compound & symmetry & system & functional & remark & result & observed \\
\hline
LuNaO2 & P63/mmc & at 2 GPa & DFT-PBEsol & - & lowest zone-center optical phonon frequency (negative if imaginary) 36.04 cm^-1; average electronic part of the relative permittivity 3.743; long-wavelength index of refraction (isotropic average) 1.935; extraordinary minus ordinary refractive index -0.261 & - \\
ordered Mg0.5Hg0.5S & C2/m & - & DFT-PBEsol & - & lowest zone-center optical phonon frequency (negative if imaginary) 26.53 cm^-1; average electronic part of the relative permittivity 6.768; long-wavelength index of refraction (isotropic average) 2.602 & - \\
ZrSc2SrO6 & P-3m1 & - & DFT (LDA) & - & lowest zone-center optical phonon frequency (negative if imaginary) 64.45 cm^-1 & - \\
SbNbO4 & Cmc21 & - & DFT-HSE06 & - & lowest zone-center optical phonon frequency (negative if imaginary) 69.20 cm^-1 & - \\
SrAs2 & P21/m & - & DFT-HSE06 & - & lowest zone-center optical phonon frequency (negative if imaginary) 71.73 cm^-1 & - \\
ordered GaP0.6As0.4 & Cm & at 2 GPa & DFT-r2SCAN & - & lowest zone-center optical phonon frequency (negative if imaginary) 76.01 cm^-1 & - \\
SnNi3 & I4/mmm & -1% biaxial strain in the (110) plane & PET-MAD-S 1.6 (machine-learned potential) & - & lowest zone-center optical phonon frequency (negative if imaginary) 156.2 cm^-1 & - \\
Mg2SnGeAs4 & I-4 & on the lattice of Cd2SnGeAs4 & DFT-r2SCAN & - & lowest zone-center optical phonon frequency (negative if imaginary) 74.70 cm^-1 & - \\
LiRb2Sb & F-43m & - & MACE-MPA-0+D3(BJ) (machine-learned potential) & - & lowest zone-center optical phonon frequency (negative if imaginary) 77.22 cm^-1 & - \\
Ge3Si6C & Cm & - & DFT-PBEsol & - & lowest zone-center optical phonon frequency (negative if imaginary) 92.02 cm^-1 & - \\
TiNbSi2 & Amm2 & - & DFT-PBEsol & - & lowest zone-center optical phonon frequency (negative if imaginary) 180.6 cm^-1; total EPC strength λ 0.420; electronic mean free path ℓ at 300 K 5.318 nm & - \\
ordered ReS1.25Se0.75 & P3m1 & - & r2SCAN+D3(BJ) & - & lowest zone-center optical phonon frequency (negative if imaginary) 17.65 cm^-1 & - \\
MoN2F4 & P-1 & at 4 GPa & vdW-DF2 & - & lowest zone-center optical phonon frequency (negative if imaginary) 43.46 cm^-1 & - \\
ZnSe & R3m & on the lattice of ZnS & DFT-PBEsol & - & lowest zone-center optical phonon frequency (negative if imaginary) 26.84 cm^-1; average electronic part of the relative permittivity 7.124; long-wavelength index of refraction (isotropic average) 2.669; extraordinary minus ordinary refractive index 0.022 & unstrained ZnSe (F-43m): electronic permittivity = 5.7, refractive index = 2.4 (infrared) \\
epsilon-InSe & P-6m2 & +1.2% biaxial strain in the (0001) plane & rev-vdW-DF2 & - & lowest zone-center optical phonon frequency (negative if imaginary) 20.29 cm^-1 & - \\
TaNiP & P63/mmc & - & DFT-PBEsol & - & lowest zone-center optical phonon frequency (negative if imaginary) 89.78 cm^-1; ρab (phonon-limited, 300 K) 77.03 μΩ cm; phonon contribution to the c-axis resistivity at 300 K 88.74 μΩ cm; total EPC strength λ 0.377; electronic mean free path ℓ at 300 K 3.658 nm & - \\
Bi2Ti3 & R-3m & - & DFT-r2SCAN & - & lowest zone-center optical phonon frequency (negative if imaginary) 71.21 cm^-1 & - \\
α-LiIO3 & - & +1% uniaxial strain along [0001] & DFT-PBEsol & - & lowest zone-center optical phonon frequency (negative if imaginary) 108.7 cm^-1; average electronic part of the relative permittivity 4.037; long-wavelength index of refraction (isotropic average) 2.009; extraordinary minus ordinary refractive index -0.129 & unstrained LiIO3 (P63): electronic permittivity = 3.61 (in the basal plane, measured optical dielectric tensor); unstrained LiIO3 (hexagonal, P63): refractive index = 1.883 (at 633 nm); unstrained LiIO3 (α, P63): size of the birefringence = 0.1406 (single crystal, at 1060 nm) \\
bismuthinite (Bi2S3) & - & +1.5% biaxial strain in the (100) plane, other dimensions held & MACE-MPA-0+D3(BJ) (machine-learned potential) & - & lowest zone-center optical phonon frequency (negative if imaginary) 10.34 cm^-1 & - \\
ordered Cd0.6Zn0.4S0.2Te0.8 & Cm & - & HISS & - & lowest zone-center optical phonon frequency (negative if imaginary) 37.14 cm^-1 & - \\
KGaSn & P63/mmc & - & DFT-r2SCAN & doubtful & lowest zone-center optical phonon frequency (negative if imaginary) 37.64 cm^-1 & - \\
FeCo2 & C2/c & - & PET-OMat-S (machine-learned potential) & - & lowest zone-center optical phonon frequency (negative if imaginary) 126.0 cm^-1 & - \\
CaSr4Ba & P4/mmm & - & DFT-r2SCAN & - & lowest zone-center optical phonon frequency (negative if imaginary) 48.77 cm^-1 & - \\
In2YNaCl6 & R3 & - & DFT-r2SCAN & - & lowest zone-center optical phonon frequency (negative if imaginary) 27.96 cm^-1; average electronic part of the relative permittivity 3.345; long-wavelength index of refraction (isotropic average) 1.829; extraordinary minus ordinary refractive index -0.015 & - \\